Computed values

Q: What does r²SCAN give for Sc9ZrIn2 (P4/mmm)?
A: The density of electronic states g(E) within roughly 0.4 eV on either side of the Fermi level is 1.277 states/eV per atom.

Task: estimate the vdW-DF-cx result for Au2InSeS2 (Cc) (on the lattice of Cu2InSeS2).
Answer: density of electronic states g(E) within roughly 0.4 eV on either side of the Fermi level 0.407 states/eV per atom

Task: estimate the HSE06 result for LaPdCuZn (R3m).
Answer: density of electronic states g(E) within roughly 0.4 eV on either side of the Fermi level 0.496 states/eV per atom

Q: What does r²SCAN give for a neutral vacant B site (Va_B) in W2B (ditungsten boride) (I4/mcm) (24-atom cell)?
A: The density of electronic states g(E) within roughly 0.4 eV on either side of the Fermi level is 0.489 states/eV per atom.

Q: What does r²SCAN give for Zr2TiMoZn2 (Cmmm)?
A: The density of electronic states g(E) within roughly 0.4 eV on either side of the Fermi level is 0.804 states/eV per atom, the isotropic shear modulus μ (Hill approximation) is 49.36 GPa, the E_VRH is 130.9 GPa, the ΔH_mix relative to Ti3MoZn2 (Cmmm) and Zr3MoZn2 (Cmmm) is -1.961 meV/atom, the νH is 0.326 and the polycrystalline P-wave velocity is 5.137 km s⁻¹.

Task: estimate the PBEsol result for Zr2NbVC2N2 (P2/m) (2 + 2 superlattice).
Answer: density of electronic states g(E) within roughly 0.4 eV on either side of the Fermi level 0.412 states/eV per atom

Q: What does r²SCAN give for Mn3Pt (P-4m2) (+0.8% uniaxial strain along [100])?
A: The density of electronic states g(E) within roughly 0.4 eV on either side of the Fermi level is 0.619 states/eV per atom and the largest local spin magnetic moment μ_spin is 3.501 Bohr magnetons.
When Mn3Pt (Pm-3m) is measured, the ordered moment is 3 μB (for Mn, give or take 0.3, at 77 K, by neutron diffraction, on a powder).

Task: estimate the LAK result for Ni3AgAl2 (P4/mmm).
Answer: density of electronic states g(E) within roughly 0.4 eV on either side of the Fermi level 0.460 states/eV per atom

Task: estimate the PBEsol result for Pd4Co4Si3Ge (I4mm).
Answer: density of electronic states g(E) within roughly 0.4 eV on either side of the Fermi level 0.911 states/eV per atom, isotropic shear modulus μ (Hill approximation) 67.82 GPa, E_VRH 183.5 GPa, single-crystal elastic constant C11 328.2 GPa, single-crystal elastic constant C12 101.8 GPa and single-crystal elastic constant C13 175.0 GPa

Task: estimate the r²SCAN result for WRuIr2O8 (Cmm2) (+3% uniaxial strain along [100]).
Answer: density of electronic states g(E) within roughly 0.4 eV on either side of the Fermi level 0.443 states/eV per atom

Task: estimate the BEEF-vdW result for a neutral In-on-Cu antisite (site 3 of 3) in MgCu9In2 (C2/m) (36-atom cell).
Answer: density of electronic states g(E) within roughly 0.4 eV on either side of the Fermi level 0.359 states/eV per atom

Task: estimate the r²SCAN result for a neutral vacant Co site (Va_Co) in TaCo4Ag (F-43m) (24-atom cell).
Answer: density of electronic states g(E) within roughly 0.4 eV on either side of the Fermi level 0.840 states/eV per atom, spin polarization P close to the Fermi level -48.23 %, total magnetic moment per cell 21.6 Bohr magnetons and largest local spin magnetic moment μ_spin 1.766 Bohr magnetons

Task: estimate the PBEsol result for a neutral vacant Al site (Va_Al) in CrFe2Al (P4/mmm) (32-atom cell).
Answer: density of electronic states g(E) within roughly 0.4 eV on either side of the Fermi level 1.081 states/eV per atom, total magnetic moment per cell 0.001 Bohr magnetons and largest local spin magnetic moment μ_spin 0.000 Bohr magnetons

Q: What does MVS give for Ca2AlF8 (C2/m) (+1.5% shear strain between [100] and [010])?
A: The density of electronic states g(E) within roughly 0.4 eV on either side of the Fermi level is 1.072 states/eV per atom.

Task: estimate the PBEsol result for a neutral vacant Rh site (Va_Rh) in NbRhCo2 (P4/mmm) (32-atom cell).
Answer: density of electronic states g(E) within roughly 0.4 eV on either side of the Fermi level 1.024 states/eV per atom

Task: estimate the HSE06 result for a W dopant on a vanadium site (W_V) (next to 4 Pt and 10 V) in V7Pt (I4/mmm) (1 in 28).
Answer: density of electronic states g(E) within roughly 0.4 eV on either side of the Fermi level 0.559 states/eV per atom